First-principles data

| Compound | Symmetry | Case | Functional | Remark | Result | experiment |
|---|---|---|---|---|---|---|
| Sr6CaSn(BO3)6 | R-3 | at 300 K | r2SCAN meta-GGA | - | wavenumber below which modes carry 50% of the heat in a polycrystal with 100 nm grains 53 cm-1; wavenumber below which modes carry 90% of the heat in a polycrystal with 100 nm grains 194 cm-1 | - |
| Ga2RuMg6 | P-62m | - | r2SCAN meta-GGA | - | enthalpy of formation -0.10 eV per atom | - |
| ordered Zr0.5Ti0.25Hf0.25N | P3m1 | - | PET-OMat-S (machine-learned potential) | - | bulk elastic modulus 234 GPa | - |
| Ag2CaGe2 | I4/mmm | - | r2SCAN meta-GGA | - | cell volume per atom 20.4 Å³/atom | volume 20.49 Å³/atom (diffraction) |
| Cd5OS4 | I-4m2 | Tb on Cd's site, site 4e at 0 0 0.22 | r2SCAN with HSE06 band edges | 4f levels left out | charge-state transition level (+/0) referenced to the VBM 1.72 eV; charge-state transition level (+/0) under the CBM 0.02 eV | - |
| Pd2BaAsP | I4/mmm | - | r2SCAN meta-GGA | - | DOS at the Fermi level 0.32 per eV per atom | - |
| TaCr3S8 | P-6m2 | - | r2SCAN meta-GGA | - | bulk elastic modulus 34 GPa | - |
| pentatitanium trisilicide (10-10)/cadmium metaarsenate (10-10) | - | - | r2SCAN+rVV10 | - | smallest cross-interface atomic separation 1.95 Å; interfacial dipole energy -2.23 eV | - |
| YScZn2 | P4/mmm | - | r2SCAN meta-GGA | - | ε1 at 633 nm 2.6; imaginary relative permittivity (2nk) at 633 nm 18 | - |
| SnZn2AuCa | I4mm | - | r2SCAN meta-GGA | - | tin 5p occupation number per atom 3.9; EF-referenced center of mass of the occupied Sn 5p partial DOS -2.53 eV | - |
| 4Hb-tantalum diselenide | P63/mmc | substitutional vanadium on the tantalum site (site 2 of 2), 6.25% V doping | r2SCAN+D3(BJ) | - | average DOS within approximately ±0.4 eV of the Fermi level 0.421 states/eV per atom; spin polarization near EF -5.36 %; largest local magnetic moment (spin contribution) 1.748 Bohr magnetons | - |
| Mn3MgCuO8 | Cm | - | r2SCAN+U | - | elastic constant C44 66.5 GPa; elastic constant C55 60.9 GPa; elastic constant C66 46.2 GPa; elastic constant C15 -18.2 GPa; elastic constant C25 12.7 GPa; elastic constant C35 18.9 GPa | - |
| BeHgTe2 | I-42d | interstitial tellurium (Te(i)), at the defect's most favorable μ limit | r2SCAN+rVV10 with HSE06 band edges | - | E_form at the VBM (q = +2) 1.82 eV; E_form at the VBM (q = +1) 2.06 eV; E_form at the VBM (q = 0) 2.59 eV; E_form at the VBM (q = -1) 4.45 eV; E_form at the VBM (q = -2) 5.96 eV | - |
| LaPbO2F | P21/m | - | HSE06 hybrid DFT | - | cell volume per atom 20.1 Å³/atom | - |
| K2TiTe2Se | P-1 | - | r2SCAN+rVV10 | - | tellurium 5p occupation number per atom 4.8; DOS-weighted average of E − E_VBM over occupied Te 5p states -1.10 eV; selenium 4p occupation number per atom 4.7; DOS-weighted average of E − E_VBM over occupied Se 4p states -2.49 eV | - |
| Ba2Ir3O9 | I23 | Ru substituting for Ir, 1 in 6 | r2SCAN meta-GGA | - | average DOS within approximately ±0.4 eV of the Fermi level 0.520 states/eV per atom | - |